DFT results

Calculations on a two-dimensional crystal of 3R-WS2 (N = 4 layers) with PBE+D3(BJ) yield a cleaving energy of 0.58 J/m². Calculations on rutile SnO2 (at 3 GPa) with PET-OMAD-S (machine-learned potential) yield a lowest zone-centre optic mode frequency (negative when imaginary) of 32.36 1/cm. Calculations on stannite HgCu2GeTe4 (space group I-42m) with HSE06 hybrid DFT yield a volume per atom of 28.8 A^3/atom. Calculations on B2NP (space group P-4m2) (ε_[001] = -0.5%, uniaxial) with r2SCAN meta-GGA yield a total energy per atom referenced to zero strain of 0.361 meV/atom and an applied uniaxial stress (σ > 0 for tension) of -2.377 GPa. Calculations on MgN6 (space group P63/m) with DFT (PBEsol) yield a ρ_calc of 1.86 g/cm3 and an electronic density of states at the Fermi level N(E_F) of 0.84 per eV per atom. Calculations on NbHfBa2O6 (space group P4/mmm) with r²SCAN+rVV10 yield a ΔH_f of -3.43 eV atom⁻¹. Calculations on ULuO4 (space group R-3m) with r²SCAN+rVV10 yield a maximum local magnetic moment of 0.83 μ_B, a magnetization of 0.00 T and an E(lowest non-FM order) − E(FM) of -7 meV per magnetic atom. With DFT (PBEsol), we obtain for CuLi2Sb (space group P63/mmc) a B_0 of 47 GPa. Calculations on Mn2O3 (space group Ibca) (double counting: following, kelvin: 600) with PBEsol+DMFT at 600 K, paramagnetic yield a paramagnetic bandgap E_g calculated with DMFT of 1.2 eV, a maximum persistent local magnetic moment along one axis in the paramagnetic state (DMFT) of 3.9 μ_B and a largest instantaneous local magnetic moment along one axis from DMFT of 4.00 μ_B. When Mn2O3 (ζ, perovskite, P-1) is measured, the band gap is 0.45 eV (direct). Calculations on Pd with DFT (PBEsol) yield a lattice constant a of 3.875 Å, a ρ_calc of 12.15 g/cm3, a mean nearest-neighbour distance of 2.740 Å, a distance from palladium to the closest atom in its first coordination shell of 2.740 Å and a longest Pd bond length in the first coordination shell of 2.740 Å. When it is measured, a = 3.891 Å and the density is 12.02 g/cm³ (at STP). Calculations on hexagonal GeSe with r²SCAN+rVV10 yield a ρ_calc of 5.31 g/cm3, a ΔE vs. competing phases of -17 meV/atom and an atomization energy per atom of 3.62 eV atom⁻¹. When GeSe (Pnma) is measured, the cohesive energy is 642 kJ/mol (heats of formation). When GeSe (orthorhombic, Pnma) is measured, the density is 5.52 g/cm³. Calculations on SnRhHfLi (space group F-43m) with r2SCAN meta-GGA yield a ΔH_f of -0.77 eV atom⁻¹. Calculations on LiZnBO3 (space group P-1) with r2SCAN meta-GGA yield a ρ_calc of 3.67 g/cm3, a ΔE vs. competing phases of -3 meV/atom and an atomization energy per atom of 5.22 eV atom⁻¹. With r²SCAN+rVV10, we obtain for Zn2PCl (space group Pmc21) a calculated bandgap energy of 2.44 eV. With DFT (PBE), we obtain for Ni4Mo2As3 (space group Amm2) (nonmagnetic calculation) a B_0 of 187 GPa. With DFT-LDA, we obtain for Be (space group P63/mmc) (+2.4% uniaxial strain along [0001]) a DOS near E_F (about ±0.2 eV) of 0.057 states/eV per atom, an intraband plasma frequency ω_p (isotropic average) of 5.221 eV, a free-carrier plasma energy in the ab plane of 5.590 eV, a Drude plasma frequency for light polarized along c of 4.393 eV, a direction-averaged resistivity scaling figure of merit (ρ_0λ) of 22.34 10⁻¹⁶ Ω m² and a product of resistivity and electron mean free path in the ab plane of 19.98 10⁻¹⁶ Ω m². With r²SCAN+U, we obtain for PdMnTl2F6 (space group Fm-3m) a ΔH_f of -2.14 eV atom⁻¹. Calculations on a sheet of BiSbSeTe2 (space group C2/m) (1 layer) with PBE+D4 yield a cleaving energy of 0.44 J/m². Calculations on AlS2CN (space group P-1) with r²SCAN+rVV10 yield a ΔE vs. competing phases of 178 meV/atom. Calculations on ordered Sc0.5In0.5N(11-20) surface (space group R-3m) (6.5-Å-thick slab) with DFT-LDA (remark: doubtful: the gap is so narrow that the bands may be crossed or inverted) yield a calculated minimum direct energy gap of 0.067 eV. Calculations on CSi3 (space group P3m1) with DFT (PBEsol) yield a stiffness matrix element C13 of 92.18 GPa, a stiffness matrix element C33 of 309.1 GPa, a stiffness matrix element C44 of 64.29 GPa, a Voigt-Reuss-Hill Poisson ratio ν_VRH of 0.285, an empirically predicted hardness H_V of 8.246 GPa and a polycrystalline longitudinal elastic wave velocity v_l of 8.119 km/s. Calculations on YPt2 (space group Cmcm) with phonons alone in PBEsol, at 300 K yield an electronic mean free path ℓ at T = 300 K of 12.0 nm. Calculations on CuAl (space group P4/mmm) (ε_biax = +0.75% in the (001) plane) with MACE-MPA-0 (machine-learned potential) yield a lowest zone-centre optic mode frequency (negative when imaginary) of 193.7 1/cm. Calculations on ordered Cd0.5Zn0.5S (space group P-4m2) (ε_biax = -2.4% in the (001) plane) with DFT (PBEsol) yield a shear sound speed (polycrystalline) of 2.228 km/s and an elastic-constant Debye temperature T_D of 268.9 K. With DD-RSH-CAM with spin-orbit coupling, we obtain for defect chalcopyrite In2CdTe4 a calculated bandgap energy of 1.61 eV. In experiments on it, the band gap is 1.15 eV (293 K, indirect, unpolarized, optical absorption). With PBE+D3, we obtain for CdBaO2 (space group P4/mmm) a calculated bandgap energy of 0.00 eV. With the Bethe-Salpeter equation (on r²SCAN's bands), we obtain for ZrInKBr6 (space group R3) (gap: HSE06) a Bethe-Salpeter binding energy E_b of the first singlet exciton of 0.872 eV, a first bright exciton energy above S_1 of 22 meV, a first bright exciton's total oscillator strength of 0.63 per nm³, a lowest bright exciton oscillator strength for optimally polarised light of 1.0 per nm³ and a ΔE_ST of 115.9 meV. With r2SCAN meta-GGA, we obtain for BiNaSe2 (space group R-3m) (remark: without LO-TO splitting) a maximum zone-center phonon frequency (no LO-TO splitting) of 169 1/cm. Calculations on the (001) surface of Pt2Mo-type VNi2 (space group Immm) (11.3 Å film) with DFT (PBE) (remark: doubtful: it includes the strain energy of another functional's geometry) yield a surface energy per unit area of 2.67 J/m². With r2SCAN meta-GGA, we obtain for TaHfYO6 (space group Pc) a ρ_calc of 8.27 g/cm3 and an atomization energy per atom of 7.53 eV atom⁻¹. Calculations on InP (space group P63/mmc) with DFT (PBE) yield a ρ_calc of 5.602 g/cm3, a mean nearest-neighbour distance of 2.786 Å, a lattice constant a of 3.884 Å, a c of 6.616 Å and a minimum pair distance r_min around In sites of 2.786 Å. In the lab, InP (F-43m) shows a density of 4.79 g/cm³ (300 K). With MACE-MPA-0+D3(BJ) (machine-learned potential), we obtain for a two-dimensional crystal of MoSe2 (space group P21/m) (N = 4 layers) a cleaving energy of 0.52 J/m².